r2SCAN predicts that hexagonal barium aluminate [P6_3, hexagonal] (remark: without LO-TO splitting) has a highest phonon wavenumber at q = 0 (without LO–TO splitting) of 930 cm⁻¹.

When unstrained GdScO3 (Pnma) is measured, the highest zone-centre phonon is 669 cm⁻¹ (single crystal, polarized Raman scattering at room temperature). rigid-ion Morse (force field) gives gadolinium scandate [Pnma, orthorhombic] (-3% strain along the [001] axis, no transverse cell relaxation) (remark: without LO-TO splitting) a highest phonon wavenumber at q = 0 (without LO–TO splitting) of 768 cm⁻¹.

r2SCAN gives hexagonal potassium arsenide (remark: without LO-TO splitting) a highest phonon wavenumber at q = 0 (without LO–TO splitting) of 144 cm⁻¹.

SevenNet-l3i5 (machine-learned potential) predicts that Cd2NiO3 [P-3m1, trigonal] (remark: without LO-TO splitting) has a highest phonon wavenumber at q = 0 (without LO–TO splitting) of 463 cm⁻¹.

PBEsol gives In4Al2AsSb5 [P3m1, trigonal] (remark: without LO-TO splitting) a highest phonon wavenumber at q = 0 (without LO–TO splitting) of 312 cm⁻¹.

r2SCAN gives MnPtCu2 [I4/mmm] (remark: without LO-TO splitting) a highest phonon wavenumber at q = 0 (without LO–TO splitting) of 237 cm⁻¹.

Experimentally, MgO (Fm-3m) has a highest zone-centre phonon of 396 cm⁻¹ (rocksalt, single crystal, 300 K, infrared spectroscopic ellipsometry). LDA predicts that MgO [Fm-3m] (remark: without LO-TO splitting) has a highest phonon wavenumber at q = 0 (without LO–TO splitting) of 408 cm⁻¹.

r2SCAN+D3(BJ) gives C2H6Cl5TaTe [Cmc2_1, orthorhombic] (remark: without LO-TO splitting) a highest phonon wavenumber at q = 0 (without LO–TO splitting) of 3186 cm⁻¹.

Experiment gives unstrained Bi2Se3 (rhombohedral tetradymite, R-3m) a highest zone-centre phonon of 178.2 cm⁻¹ (single crystal, 10 K, Raman scattering). r2SCAN+D3(BJ) predicts that rhombohedral Bi2Se3 [R-3m] (-3% uniaxial strain along [0001]) (remark: without LO-TO splitting) has a highest phonon wavenumber at q = 0 (without LO–TO splitting) of 182 cm⁻¹.

r2SCAN gives silver tantalate [Pnma, orthorhombic] (remark: has imaginary modes; without LO-TO splitting) a highest phonon wavenumber at q = 0 (without LO–TO splitting) of 928 cm⁻¹.

HSE12s+SOC gives L10 VPt (biaxial ε∥ = +1%, (001) plane) (remark: without LO-TO splitting) a highest phonon wavenumber at q = 0 (without LO–TO splitting) of 248 cm⁻¹.

PBEsol gives MgPb4Se5 [C2/m, monoclinic] (remark: without LO-TO splitting) a highest phonon wavenumber at q = 0 (without LO–TO splitting) of 192 cm⁻¹.

PET-OMat-S (machine-learned potential) predicts that ZrAgGa5 [P4/mmm] (remark: without LO-TO splitting) has a highest phonon wavenumber at q = 0 (without LO–TO splitting) of 205 cm⁻¹.

CHGNet 0.3.0 (machine-learned potential) gives zirconium monotelluride [P-6m2, hexagonal] (remark: doubtful: it relaxed to a cell whose proportions differ from the given one's by over 8%; without LO-TO splitting) a highest phonon wavenumber at q = 0 (without LO–TO splitting) of 153 cm⁻¹.

PET-OMat-S (machine-learned potential) gives Ti6Si2P [P-62m, hexagonal] (remark: without LO-TO splitting) a highest phonon wavenumber at q = 0 (without LO–TO splitting) of 452 cm⁻¹.

r2SCAN gives InAsO4 [Cmcm] (remark: without LO-TO splitting) a highest phonon wavenumber at q = 0 (without LO–TO splitting) of 904 cm⁻¹.